crystal & symmetry & case & method & remark & result & expt. \\
\hline
SrMg2PtZn & I4mm & - & DFT (r2SCAN) & - & incompressibility 51 GPa & - \\
monoclinic La$_{2}$GeS$_{5}$ & P2$_{1}$/c & - & DFT (r2SCAN) & - & root-mean-square displacement of La along one axis at 0 K 0.038 Å; root-mean-square displacement of Ge along one axis at 0 K 0.041 Å; root-mean-square displacement of S along one axis at 0 K 0.054 Å & - \\
monoclinic Tl$_{2}$AgPu$_{3}$O$_{12}$ & C2/m & - & DFT (r2SCAN) & - & atomic volume 16.7 Å3/atom & - \\
tetragonal ordered Zr$_{2}$Ge$_{0.5}$Si$_{0.5}$ & I422 & -1.5% biaxial strain in the (100) plane & hybrid DFT (HSE06) & without LO-TO splitting & ω$_{max}$(Γ) 335 cm-1 & - \\
LaAlO$_{3}$ glass & - & point defect $\mathrm{Pb_{Al}}$, mean over sites & hybrid DFT (HSE06) & this method missed its lab check; a learned potential made the glass & vertical transition level (-1 → 0) relative to the valence band maximum 0.58 eV; vertical charge transition level below the CBM, charge -1 to 0 4.69 eV & - \\
orthorhombic KMnPO$_{4}$·H$_{2}$O & Pmn2$_{1}$ & - & r2SCAN+U & - & theoretical E$_{gap}$ 4.09 eV & - \\
Rb2KPdF6 & I4/m & - & DFT (r2SCAN) & - & shortest Pd–F bond length 1.96 Å; shortest K–F bond length 2.53 Å; shortest Rb–F bond length 2.89 Å & - \\
chalcopyrite BeSnP$_{2}$ & - & - & DFT (r2SCAN) & - & position of the strongest Raman peak 312 cm-1; area percentage of the strongest Raman peak 49; Raman efficiency of the strongest peak 10000 ×10⁻⁹ per cm per sr; differential Raman cross section per unit volume summed over all lines 21000 ×10⁻⁹ per cm per sr; directionally averaged high-frequency permittivity 9.81 & - \\
CaCoCmO4 & I4mm & - & r2SCAN+U & - & atomic volume 11.8 Å3/atom & - \\
Ca3Pd4Ga7 & C2/m & - & DFT (r2SCAN) & - & mean Bader charge on calcium atoms 1.39 e; mean Bader charge on palladium atoms -1.03 e; mean Bader charge on gallium atoms -0.01 e & - \\
rhombohedral Cd$_{2}$Pb$_{2}$ZnSe$_{5}$ & R3m & - & DFT (r2SCAN) & - & theoretical lowest direct bandgap 1.137 eV & - \\
orthorhombic Cs$_{2}$Sb & Pnma & - & r2SCAN+rVV10 & - & atomic volume 47.2 Å3/atom & volume 46.27 Å³/atom (diffraction) \\
cubic Cr (100) on cubic MgAl$_{2}$O$_{4}$ (100), lattice match 2 & - & - & r2SCAN+rVV10 & - & shortest interatomic distance across the interface 1.89 Å & - \\
tetragonal YMnFeGe$_{2}$ & I-4m2 & - & HISS & - & density of states within about 0.2 eV of the Fermi energy 0.327 states/eV per atom; spin polarization near the Fermi level -22.69 %; largest on-site spin moment 3.774 Bohr magnetons & - \\
V2PtGa & P4/mmm & - & DFT (r2SCAN) & - & avg. Bader vol. (V) 11.0 Å³; avg. Bader vol. (Pt) 21.4 Å³; avg. Bader vol. (Ga) 13.9 Å³ & - \\
rhombohedral ordered Mg$_{0.4}$Cd$_{0.6}$S$_{0.6}$Te$_{0.4}$ & R3m & -0.8% uniaxial strain along [11-20] & PET-OMat-S+D3(BJ) (machine-learned potential) & - & atomic volume 27.7 Å3/atom & - \\